Calculated properties

PBEsol+DMFT run on Co5Al in P-62m, at 8 GPa finished: electronic heat capacity coefficient = 55.266 mJ/(mol K²)
PBEsol+DMFT run on trigonal TiVSTe3 in P3m1, cell parameters taken from TiTaSTe3 finished: electronic heat capacity coefficient = 50.028 mJ/(mol K²)
PBEsol+DMFT run on cubic ScHfIrCo in F-43m, +1% isotropic strain within the (110) plane finished: electronic heat capacity coefficient = 14.756 mJ/(mol K²)
PBEsol+DMFT run on Ta2V3 in Fmmm, at 12 GPa finished: electronic heat capacity coefficient = 17.805 mJ/(mol K²)
PBEsol+DMFT run on tetragonal TiBi in P4/nmm, freestanding sheet, 1 monolayer finished: electronic heat capacity coefficient = 3.734 mJ/(mol K²)
PBEsol+DMFT run on (11-20) hexagonal MoRu4Co surface in P-6m2, slab thickness = 4.0 Å finished: electronic heat capacity coefficient = 71.88 mJ/(mol K²)
PBEsol+DMFT run on (110) tetragonal CoPdZn2 surface in P4/mmm, slab thickness = 4.1 Å finished: electronic heat capacity coefficient = 47.84 mJ/(mol K²)
PBEsol+DMFT run on FeBi2 in Pnnm finished: electronic heat capacity coefficient = 52.26 mJ/(mol K²)
PBEsol+DMFT run on rhombohedral Zr2VAl3 in R-3m, +2.4% [0001] uniaxial strain finished: electronic heat capacity coefficient = 27.606 mJ/(mol K²)
PBEsol+DMFT run on rhombohedral Co2Pt2Ni3 in R3m finished: electronic heat capacity coefficient = 136.85 mJ/(mol K²)
PBEsol+DMFT run on cubic NiIr7 in Fm-3m finished: electronic heat capacity coefficient = 41.800 mJ/(mol K²)
PBEsol+DMFT run on tetragonal Au5Ni in P4/mmm finished: electronic heat capacity coefficient = 9.060 mJ/(mol K²)
PBEsol+DMFT run on SrRuO3 in I4/mcm finished: electronic heat capacity coefficient = 38.680 mJ/(mol K²); vs expt.: SrRuO3 (Pnma): Sommerfeld coefficient 30 mJ/(mol K²) (from 1 to 7 K, by relaxation calorimetry, on a polycrystal)
PBEsol+DMFT run on trigonal ZrNb2TaS8 in P3m1 finished: electronic heat capacity coefficient = 23.83 mJ/(mol K²)
PBEsol+DMFT run on tetragonal Mn2Zr2CSn2 in I4/mmm, cell parameters taken from Mn2Zr2CGe2 finished: electronic heat capacity coefficient = 52.409 mJ/(mol K²)
PBEsol+DMFT run on monoclinic CrCo2 in Cm finished: electronic heat capacity coefficient = 14.967 mJ/(mol K²)
PBEsol+DMFT run on orthorhombic Nb2Fe7 in Fmmm finished: electronic heat capacity coefficient = 116.46 mJ/(mol K²)
PBEsol+DMFT run on rhombohedral Fe3RhSi4 in R3 finished: electronic heat capacity coefficient = 32.584 mJ/(mol K²)
PBEsol+DMFT run on trigonal NbVW in P-3m1 finished: electronic heat capacity coefficient = 9.423 mJ/(mol K²)
PBEsol+DMFT run on orthorhombic Rh2Sn3Ge in Fmm2 finished: electronic heat capacity coefficient = 6.048 mJ/(mol K²)
PBEsol+DMFT run on Co3PtNi2, (001) film, about 10 Å thick, with Ru for the outermost Co finished: electronic heat capacity coefficient = 84.60 mJ/(mol K²)
PBEsol+DMFT run on PtCo5Al6 in Cmmm finished: electronic heat capacity coefficient = 38.95 mJ/(mol K²)
PBEsol+DMFT run on TiZn3 in P63/mmc finished: electronic heat capacity coefficient = 6.372 mJ/(mol K²)
PBEsol+DMFT run on trigonal ZnRhF6 in P-3 finished: electronic heat capacity coefficient = 8.920 mJ/(mol K²)